Calculated properties

orthorhombic Fe₄O₃F₅ [Cmcm, orthorhombic], 300 K by r2SCAN+U → lattice heat conductivity 6.8 W m-1 K-1, isotopically pure κ_ph 6.8 W m-1 K-1, κ_lat (grain size 100 nm) 5.4 W m-1 K-1, lattice thermal diffusivity α_L 2.3 mm²/s, C_V per unit volume 3.00 MJ/(m³ K), mode-heat-capacity-weighted average anharmonic linewidth as a percentage of frequency 2.3
hexagonal V₅Ge₃ [P6₃/mcm, hexagonal] by r2SCAN meta-GGA → square root of the c-axis mean-square displacement (MSD) of V at 298 K 0.075 angstrom, u_rms of V perpendicular to c at 298 K 0.070 angstrom, square root of the c-axis mean-square displacement (MSD) of Ge at 298 K 0.071 angstrom, u_rms of Ge perpendicular to c at 298 K 0.064 angstrom
MnTe [P4/nmm], on the lattice of CoTe by rVV10 → magnetic moment 0.77 μ_B/atom
tetragonal PdCu₂Sn₂ [I4/mmm, tetragonal] by r2SCAN+rVV10 → ΔE_f -0.01 eV/atom
tetragonal YbOBr [P4/nmm, tetragonal], sheet, number of layers: 3 by rVV10 → cleavage energy E_cl 0.36 J/m²
ThO₂(111)/CaCO₃(0001) junction by r2SCAN+rVV10 with HSE06 band edges → VBM of ThO₂ relative to CaCO₃ 0.52 eV, CBM of ThO₂ relative to CaCO₃ -0.59 eV
rhombohedral Ir₃Ni₂ [R-3m, rhombohedral] by MS0 (remark: doubtful: it includes the strain energy of another functional's geometry) → ΔE_f -0.01 eV/atom
amorphous Si₇₀N₃₀ (density 2.607 g/cm³) by r2SCAN+rVV10 (remark: a learned potential made the glass; this method failed its lab check; its conductivities tend to be low) → κ_AF(300 K) 0.871 W m-1 K-1, thermal diffusivity coefficient at 300 K 0.467 mm²/s
trigonal Y₂ScN₃ [P-3m1, trigonal], holes by r2SCAN+SOC (remark: The undoped crystal's own electrons and holes change the coefficient by 10 μV/K or more up to 10¹⁹ per cm³ at 600 K and up to 10¹⁹ at 900 K, and the second set's often at heavier doping and lower temperature too. Those values, of which some even have their sign reversed, hang on the gap, and on giving electrons and holes the same relaxation time. r2SCAN usually makes a gap too narrow. HSE06 gives these bands a gap of 0.98 eV) → thermopower S with 1e+18 carriers/cm³ at 300 K 485 μV/K, thermopower S with 1e+19 carriers/cm³ at 300 K 296 μV/K, thermopower S with 1e+20 carriers/cm³ at 300 K 140 μV/K, thermopower S with 1e+21 carriers/cm³ at 300 K 42 μV/K
SnSi5N8 [Pm], +6.75% shear strain between [010] and [001] by HSE06 hybrid DFT → theoretical minimum direct energy gap 4.797 eV, median photon energy of the optical transitions 11.09 eV, elastic strain energy 14.70 meV per atom, tangential stress 6.189 GPa
monoclinic Na₂Tl₂B₁₀O₁₇ [C2/c, monoclinic] by r2SCAN meta-GGA → bulk modulus under hydrostatic loading 18.5 GPa
Zn3Ga2Se6 [R3], +2% biaxial strain in the (10-10) plane, other dimensions held by r2SCAN meta-GGA (remark: doubtful: two programs disagree under PBEsol) → directional harmonic mean hole mass ⟨1/m_h*⟩⁻¹ 0.783 m0
monoclinic C₅H₅BO₄ [P2₁/c, monoclinic] by r2SCAN+D3(BJ) → unit cell dimension a 3.610 angstrom, b lattice parameter 14.17 angstrom, length of lattice vector c 11.20 angstrom, crystallographic density D_x 1.633 g/cm^3, mean nearest-neighbor separation 1.142 angstrom, lattice angle β of the conventional cell 96.94 degrees [expt.: a = 3.66, b = 14.252, c = 11.447 Å (100 K, on the paper's own axes)]
trigonal BiGaTeO₆ [P312, trigonal] by HSE06 hybrid DFT → magnetic moment 0.00 μ_B/atom
monoclinic In₆AlAs₂Sb₅ [Cm, monoclinic], neutral Sb antisite on the In site (site 5 of 6), 42-atom host supercell by r2SCAN meta-GGA → theoretical energy gap between occupied and unoccupied states 0.000 eV
orthorhombic La₂PtCuGe₄ [Amm2, orthorhombic], (010) facet, 10.9 Å thick film by HSE06 hybrid DFT (remark: doubtful: it includes the strain energy of another functional's geometry) → surface energy γ 1.17 J/m²